Calculated properties

formula & space group & method & remark & V/N [Å^3/atom] & experiment \\
\hline
Ti$_{4}$Rh$_{4}$Bi$_{3}$As & #215 & SOGGA & - & 18.8 & - \\
LiO2 & P21/c & r2SCAN & - & 10.4 & LiO2 (Fm-3m): volume 8.59 Å³/atom (diffraction) \\
NiPt$_{5}$Zn$_{2}$ & #55 & r2SCAN & - & 14.2 & - \\
K$_{4}$Zn$_{2}$GeSi & #38 & r2SCAN & - & 30.7 & - \\
wurtz-stannite Cu$_{2}$HgSiS$_{4}$ & - & r2SCAN+rVV10 & - & 18.9 & - \\
BaNbV$_{2}$O$_{8}$ & #164 & r2SCAN+U & - & 16.2 & - \\
Y$_{6}$CN$_{2}$ & #12 & r2SCAN+rVV10 & - & 21.6 & - \\
Na$_{2}$TiCl$_{6}$ & #164 & r2SCAN & doubtful: two programs disagree under PBEsol & 26.5 & - \\
VCrPt6 & P-6m2 & HSE06 & - & 14.9 & - \\
BaScO$_{3}$ & #221 & r2SCAN & - & 14.6 & - \\
ScCrPt$_{4}$Ga$_{2}$ & #123 & r2SCAN & - & 15.2 & - \\
Ag$_{2}$InSeS$_{2}$ & #9 & PET-OMAD-S (machine-learned potential) & - & 24.2 & - \\
MgWO$_{4}$ & #65 & r2SCAN & - & 11.1 & MgWO4 (P2/c): volume 11.00 Å³/atom (diffraction) \\
TlCuTeS$_{3}$ & #63 & r2SCAN & - & 22.7 & - \\
CuNiF5 & P-1 & r2SCAN+U & - & 11.7 & - \\
Hf$_{3}$Mn$_{4}$Al & #166 & PET-OMat-S (machine-learned potential) & - & 15.1 & - \\